First-principles data

Co2TeO6 [P4_2/mnm, tetragonal] was studied in r2SCAN+U, where its modulus of rigidity (G) equals 123 GPa, its Young's modulus (Y) equals 316 GPa, its Poisson ratio (ν) equals 0.28, its ρ_calc equals 6.57 g/cc, its K equals 241 GPa and its A^U equals 3.5. P-type conduction in K2SrCr2O8 [R-3m, rhombohedral] was studied in HSE06 + spin-orbit coupling, where its Seebeck coefficient at 300 K and a carrier concentration of 1e+18 cm⁻³ equals 663 μV K⁻¹, its Seebeck coefficient at 300 K and a carrier concentration of 1e+19 cm⁻³ equals 465 μV K⁻¹, its Seebeck coefficient at 300 K and a carrier concentration of 1e+20 cm⁻³ equals 269 μV K⁻¹ and its Seebeck coefficient at 300 K and a carrier concentration of 1e+21 cm⁻³ equals 102 μV K⁻¹. Within r2SCAN meta-GGA, Y3Ni2In3 [P-62m, hexagonal] is found to have a Re εr at 633 nm wavelength of -3.1 and an imaginary part of the dielectric function at 633 nm of 16. Within r2SCAN+rVV10, L10 MnPt(101) on a rhombohedral ZnPtF6(01-12) substrate is found to have a shortest nearest-neighbor distance across the interface of 1.82 Å and a potential step due to the interface dipole of -3.14 eV. VPtGe [P21/m] was studied in r2SCAN meta-GGA, where its bulk modulus B0 equals 169 GPa. Ca2SnI6 [R-3m] was studied in DFT-LDA (remark: doubtful: it includes the strain energy of another functional's geometry), where its heat of formation equals -1.75 eV atom⁻¹. Pt2AuS4 [P2/m, monoclinic] was studied in r2SCAN shifted to the HSE06 gap, where its computed absorption onset energy minus bandgap equals 0.56 eV, its E_onset (direct absorption, α = 10/μm) equals 1.70 eV, its 589 nm absorption coefficient due to k-conserving transitions equals 33 per μm and its ideal solar cell efficiency for a 0.5 μm thick absorber with direct absorption only equals 17.6 %. PuCo2B2 [I4/mmm, tetragonal] was studied in r2SCAN meta-GGA, where its bulk modulus B0 equals 143 GPa. Nb4MoSe10 [R3m] was studied in r2SCAN+rVV10, where its occupation n_4d per Nb atom equals 4.1, its occupation n_4d per Mo atom equals 5.2, its EF-referenced center of mass of the occupied Mo 4d partial DOS equals -2.89 eV, its occupation n_4p per Se atom equals 4.3 and its EF-referenced center of mass of the occupied Se 4p partial DOS equals -3.11 eV. ordered In0.5GaAl0.5O3 [C2/c, monoclinic] was studied in r2SCAN meta-GGA, where its modulus of rigidity (G) equals 79.0 GPa, its Young's modulus (Y) equals 207 GPa, its Poisson ratio (ν) equals 0.31, its ρ_calc equals 5.69 g/cc, its K equals 179 GPa and its A^U equals 0.71. Within r2SCAN meta-GGA, a (112) slab of TiCoSi [Pnma, orthorhombic] is found to have a surface formation energy of 2.39 J/m². Within r2SCAN meta-GGA, CaPbF6 [Fm-3m, cubic] (at 6 GPa) is found to have an εs of 6.0. A random alloy of ZnO0.933S0.067 [P63mc] was studied in r2SCAN meta-GGA, where its ΔE_mix equals 23.4 meV/atom, its interaction parameter Ω equals 0.753 eV per shared site, its ρ_calc equals 5.61 g/cc and its relative volume of mixing ΔV_mix/V_Vegard equals -0.3 %. A (110) slab of Na2LiCoH6 [Fm-3m, cubic] (4.9 Å film) was studied in r2SCAN meta-GGA, where its surface ionisation energy equals 4.50 eV. YPd12Sn3 [P4/mmm, tetragonal] was studied in r2SCAN meta-GGA, where its heat of formation equals -0.59 eV atom⁻¹. Within SevenNet-l3i5 (machine-learned potential), Se replacing P (site 5 of 5) in Al6P5Sb [P3m1, trigonal] (1 in 15) is found to have a substitution energy of -0.15 eV. Se on P's site in Ga5P3Se3 [Pmm2] (site 2g at 0 0.17 0.25, in the growth that favours it most) was studied in r2SCAN with HSE06 band edges (remark: further charges may be stable), where its ΔHf (EF = E_VBM + Eg/2) equals 0.79 eV. Cd2Ge [Fm-3m] was studied in r2SCAN meta-GGA, where its ρ_calc equals 7.094 g/cc, its average nearest-neighbor distance equals 2.828 Å, its a-axis lattice constant equals 6.530 Å and its average distance from the Cd site to its 4 nearest neighbors equals 2.828 Å. Within r2SCAN with the coupling to phonons, ErPtGe [Pnma, orthorhombic] is found to have an electronic heat capacity coefficient γel (r2SCAN functional) of 3.96 mJ/(mol K²). Measurements on Tl2O (R-3m) find a formation enthalpy of -178.7 kJ/mol (298 K). Tl2O [R-3m, rhombohedral] was studied in MACE-MPA-0+D3(BJ) (machine-learned potential), where its heat of formation equals -0.69 eV atom⁻¹. Within r2SCAN+rVV10 with HSE06 band edges, O replacing S in GeS [P2_1/m, monoclinic] (in the growth that favours it most) (remark: The perfect crystal gains by a distortion that a defect or a carrier set off in another calculation, so it is probably unstable at 0 K, and these numbers are for the undistorted form) is found to have a formation energy in the 0 charge state with the Fermi level at the valence band maximum of 0.82 eV, a formation energy in the -1 charge state with the Fermi level at the valence band maximum of 2.16 eV and a formation energy in the -2 charge state with the Fermi level at the valence band maximum of 2.29 eV. NpTe2Br2 [C2/m, monoclinic] was studied in r2SCAN+rVV10, where its shortest Te–Te distance equals 2.68 Å and its minimum neptunium–bromine bond distance d_min equals 2.85 Å. As measured, LiEu2Ge3 (Pnnm) has a volume of 24.29 Å³/atom (293 K, diffraction). Within r2SCAN meta-GGA, LiEu2Ge3 [Pnnm] is found to have a volume per atom of 23.4 Å³ per atom. Cu on Sc's site in BaCuScS3 [Cmcm] was studied in HSE06 hybrid DFT (remark: further charges may be stable), where its (0/−) acceptor level above the valence band equals 0.02 eV, its (0/−) acceptor level below the conduction band equals 1.75 eV, its (−/2−) double acceptor level above the valence band equals 0.59 eV and its (−/2−) double acceptor level below the conduction band equals 1.18 eV. moganite-type AlPO4 (at 600 K) was studied in r2SCAN meta-GGA, where its CV/V equals 2.69 MJ/(m³ K). Within r2SCAN meta-GGA, Cu2MnIn [Fm-3m] is found to have a heat of formation of -0.06 eV atom⁻¹. Within HSE06 hybrid DFT, Li3AgH4Se4 [P2, monoclinic] is found to have a reciprocal of the direction-averaged inverse hole effective mass of 0.720 mₑ. A missing Ru atom in β-RuP4 [P-1, triclinic] (site 2i at 0.06 0.63 0.33, in the growth that favours it most) was studied in r2SCAN with HSE06 band edges (remark: further charges may be stable), where its ΔHf (EF = E_VBM + Eg/2) equals 1.71 eV. KBiCuCl6 [C2] was studied in r2SCAN+rVV10, where its saturation magnetisation μ_0M_s equals 0.045 T. A (001) slab of Zn2(PO4)(OH) [P-1, triclinic] was studied in r2SCAN+rVV10, where its depth of the conduction band minimum below the vacuum level in semilocal DFT equals 3.35 eV and its surface ionization energy (IE) calculated with a semilocal XC functional equals 7.32 eV. Ba2SbBr [R-3m] was studied in DFT-LDA, where its computed direct band gap equals 1.005 eV. Within r2SCAN+rVV10, LiLaBi [P6_3/mmc, hexagonal] is found to have a volume-normalized absorption cross section of a small nanosphere in water (400–700 nm) of 12 μm²/μm³ and a volume-normalized absorption cross section of a small nanosphere in water (700–1350 nm) of 9.0 μm²/μm³.